{"formula": "NbCoC", "sg": "No. 62", "xc": "r2SCAN", "atomic volume [A^3/atom]": 10}
{"formula": "Sr3CdGe4Si", "sg": "No. 8", "xc": "PBEsol", "ΔEf [eV/atom]": -0.4}
{"formula": "Pb3Ti2SnO9", "sg": "P4mm", "case": "neutral Ti vacancy (site 2 of 2), 30-atom cell", "xc": "LDA", "computed largest spacing between adjacent energy levels near the Fermi level [eV]": 1.594, "computed energy separation between the highest filled and lowest empty states [eV]": 0.000}
{"formula": "beryllium aluminate", "sg": "No. 164", "experimental value": "BeAl2O4 (Pnma): shear modulus = 160 GPa (single crystal, aggregate average of measured single-crystal elastic constants), Young's modulus = 446 GPa", "xc": "r2SCAN", "shear modulus [GPa]": 151.7, "E-modulus [GPa]": 372}